Computed values

crystal & space group & case & method & result & observed \\
\hline
Pd & - & - & DFT (PBEsol) & αV/3 (300 K) 10.29 ppm/K; Grüneisen constant γ at room temperature 2.208; constant-pressure heat capacity (Cp) at room temperature 25.60 J/(mol K); standard entropy at 298.15 K 35.87 J/(mol K) & linear thermal expansion coefficient = 11.1 10⁻⁶/K (mean coefficient), Grüneisen parameter = 2.26, heat capacity = 25.5 J/(mol K) (fcc), standard entropy = 37.71 J/(mol K) (298 K) \\
Ir₂ZnAl & P4/mmm & - & PBEsol, harmonic & vibrational entropy at 298 K (PBEsol) 122.4 J/(mol K); min ωph(q) over cell-doubling q (PBEsol, < 0 if imaginary) 75 1/cm; highest zone-centre vibrational frequency in PBEsol neglecting LO–TO splitting 369 1/cm; ⟨ωph⟩ from PBEsol 195 1/cm; PBEsol zero-point energy 36.3 meV atom⁻¹; ratio of upper to lower edge frequency of the lowest phonon band gap (PBEsol, 1 if no gap) 1.15 & - \\
L11 NiCu & - & - & PET-OMAD-S (machine-learned potential) & min. optical phonon freq. at Γ (imag. as negative) 133.7 1/cm; αV/3 (300 K) 12.86 ppm/K; CTE perpendicular to c at room temperature 12.34 ppm/K; linear expansion coefficient α∥c at room temperature 13.90 ppm/K; Grüneisen constant γ at room temperature 2.053; constant-pressure heat capacity (Cp) at room temperature 47.26 J/(mol K) & Cu0.5Ni0.5 (alloy, Fm-3m): heat capacity = 24 J/(mol K) (nominal 50/50 alloy) \\
GaAlP₂ & P3m1 & - & DFT (PBEsol) & min. optical phonon freq. at Γ (imag. as negative) 85.77 1/cm; αV/3 (300 K) 3.636 ppm/K; CTE perpendicular to c at room temperature 3.726 ppm/K; linear expansion coefficient α∥c at room temperature 3.458 ppm/K; Grüneisen constant γ at room temperature 0.537; constant-pressure heat capacity (Cp) at room temperature 85.12 J/(mol K) & - \\
Na2MgF4 & Pbam & - & r2SCAN+rVV10, harmonic, at constant volume & harmonic phonon specific heat Cph at 298 K using the r2SCAN functional 149.1 J/(mol K) & - \\
LuPdCd & P6̄2m & - & a learned potential, harmonic, on a structure that the potential relaxed and DFT didn't & ω_upper/ω_lower of the lowest phonon gap (MLIP, 1 if none) 1.07; MLIP zero-point energy E_ZPE 19.4 meV atom⁻¹; vibrational contribution to the entropy at T = 298 K (ML potential) 133.2 J/(mol K) & - \\
Li₂Si₃B₂O₁₀ & P3₁21 & - & a learned potential, harmonic, on a structure that the potential relaxed and DFT didn't & ω_upper/ω_lower of the lowest phonon gap (MLIP, 1 if none) 1.01; MLIP zero-point energy E_ZPE 109.9 meV atom⁻¹; vibrational contribution to the entropy at T = 298 K (ML potential) 201 J/(mol K) & - \\
ScAg2Al & Fm-3m & - & PET-OMAD-S (machine-learned potential) & min. optical phonon freq. at Γ (imag. as negative) 97.54 1/cm; αV/3 (300 K) 16.88 ppm/K; Grüneisen constant γ at room temperature 2.156; constant-pressure heat capacity (Cp) at room temperature 97.76 J/(mol K); standard entropy at 298.15 K 150.24 J/(mol K) & - \\
wurtzite ZnTe & - & at 4.5 GPa & DFT (PBEsol) & min. optical phonon freq. at Γ (imag. as negative) 29.51 1/cm; linear expansion coefficient α∥c at room temperature 3.640 ppm/K; Grüneisen constant γ at room temperature 0.495; constant-pressure heat capacity (Cp) at room temperature 47.70 J/(mol K); standard entropy at 298.15 K 79.82 J/(mol K) & ZnTe (F-43m) at ambient pressure: standard entropy = 78.2 J/(mol K) (298 K); ZnTe (cubic, F-43m) at ambient pressure: heat capacity = 51 J/(mol K) (300 K); ZnTe (zincblende, F-43m) at ambient pressure: linear thermal expansion coefficient = 8.5 10⁻⁶/K (300 K), Grüneisen parameter = 0.07 (low-temperature limit, from thermal expansion) \\
PbAs₂O₆ & P3̄1m & - & PET-OMAD-S (machine-learned potential) & min. optical phonon freq. at Γ (imag. as negative) 80.80 1/cm; αV/3 (300 K) 7.713 ppm/K; Grüneisen constant γ at room temperature 1.077; constant-pressure heat capacity (Cp) at room temperature 165.96 J/(mol K); standard entropy at 298.15 K 178.47 J/(mol K) & - \\
Bi3CdO5I & P21 & - & a learned potential, harmonic, on a structure that the potential relaxed and DFT didn't & ω_upper/ω_lower of the lowest phonon gap (MLIP, 1 if none) 1; MLIP zero-point energy E_ZPE 43.5 meV atom⁻¹; vibrational contribution to the entropy at T = 298 K (ML potential) 319 J/(mol K) & - \\
CrBrCl & Pmn2₁ & - & PET-OMat, harmonic (on a structure that the potential relaxed and DFT didn't) & ω_upper/ω_lower of the lowest phonon gap (MLIP, 1 if none) 1.21; MLIP zero-point energy E_ZPE 26.6 meV atom⁻¹; vibrational contribution to the entropy at T = 298 K (ML potential) 124.2 J/(mol K); constant-volume heat capacity CV at 298 K (MLIP, harmonic approximation) 70.8 J/(mol K) & - \\
c-BN & - & - & DFT (PBE) & αV/3 (300 K) 1.752 ppm/K; Grüneisen constant γ at room temperature 0.856; constant-pressure heat capacity (Cp) at room temperature 16.516 J/(mol K); standard entropy at 298.15 K 6.734 J/(mol K) & linear thermal expansion coefficient = 3.5 10⁻⁶/K (cubic (zincblende), 273 to 673 K, approximate), heat capacity = 15.6 J/(mol K) (cubic); BN (P63/mmc): standard entropy = 15 J/(mol K) (298.15 K, evaluated compilation) \\
K₂Ni₃Te₄ & Fmmm & - & a learned potential, harmonic, on a structure that the potential relaxed and DFT didn't & ω_upper/ω_lower of the lowest phonon gap (MLIP, 1 if none) 1.4; MLIP zero-point energy E_ZPE 23.9 meV atom⁻¹; vibrational contribution to the entropy at T = 298 K (ML potential) 374.4 J/(mol K) & - \\
CaBeAl₂Si & I4mm & - & a learned potential, harmonic, at constant volume, on a structure that the potential relaxed and DFT didn't & constant-volume heat capacity CV at 298 K (MLIP, harmonic approximation) 106.0 J/(mol K) & - \\
SrF2 & P-62m & - & r2SCAN, harmonic & band-edge frequency ratio f_upper/f_lower of the first phononic bandgap calculated with r2SCAN (1 if no gap exists) 1; zero-point vibrational energy (ZPVE) from the r2SCAN meta-GGA 39.5 meV atom⁻¹; harmonic vibrational entropy at 298 K from r2SCAN 84.6 J/(mol K) & SrF2 (Fm-3m): standard entropy = 82.1 J/(mol K) (298 K) \\
TiCrH₃ & P4/nmm & element: H & a learned potential, harmonic, at constant volume, on a structure that the potential relaxed and DFT didn't & constant-volume heat capacity CV at 298 K (MLIP, harmonic approximation) 50.5 J/(mol K) & - \\
YNiSb & F-43m & - & DFT (PBEsol) & min. optical phonon freq. at Γ (imag. as negative) 172.8 1/cm; αV/3 (300 K) 10.59 ppm/K; Grüneisen constant γ at room temperature 1.677; constant-pressure heat capacity (Cp) at room temperature 72.42 J/(mol K); standard entropy at 298.15 K 102.12 J/(mol K) & - \\
ZrScCo₄Si₄ & Cmmm & - & DFT (PBEsol) & αV/3 (300 K) 7.593 ppm/K; Grüneisen constant γ at room temperature 1.563; constant-pressure heat capacity (Cp) at room temperature 217.4 J/(mol K); standard entropy at 298.15 K 221.7 J/(mol K) & - \\
Ir & - & at 12 GPa & DFT (PBEsol) & αV/3 (300 K) 5.117 ppm/K; Grüneisen constant γ at room temperature 2.339; constant-pressure heat capacity (Cp) at room temperature 24.59 J/(mol K); standard entropy at 298.15 K 33.52 J/(mol K) & Ir (Fm-3m) at ambient pressure: linear thermal expansion coefficient = 6.8 10⁻⁶/K (293 K), heat capacity = 24.9 J/(mol K) (300 K), standard entropy = 35.5 J/(mol K) (298.15 K, evaluated compilation); Ir (close-packed, Fm-3m) at ambient pressure: Grüneisen parameter = 2.4 \\
AlBN₂ & R3m & - & DFT (PBEsol) & min. optical phonon freq. at Γ (imag. as negative) 300.7 1/cm; αV/3 (300 K) 4.827 ppm/K; CTE perpendicular to c at room temperature 6.999 ppm/K; linear expansion coefficient α∥c at room temperature 0.483 ppm/K; Grüneisen constant γ at room temperature 1.362; constant-pressure heat capacity (Cp) at room temperature 53.04 J/(mol K) & - \\
pyrochlore Nd₂Zr₂O₇ & - & element: Nd & r2SCAN, harmonic, at constant volume & harmonic phonon specific heat Cph at 298 K using the r2SCAN functional 220 J/(mol K) & heat capacity = 223.39 J/(mol K) (298 K) \\
RbTe₄ & P2₁/c & - & a learned potential, harmonic, at constant volume, on a structure that the potential relaxed and DFT didn't & constant-volume heat capacity CV at 298 K (MLIP, harmonic approximation) 122.5 J/(mol K) & - \\
NaCl-type SrSe & - & - & PET-OMAD-S (machine-learned potential) & αV/3 (300 K) 18.00 ppm/K; Grüneisen constant γ at room temperature 1.668; constant-pressure heat capacity (Cp) at room temperature 49.86 J/(mol K); standard entropy at 298.15 K 82.18 J/(mol K) & - \\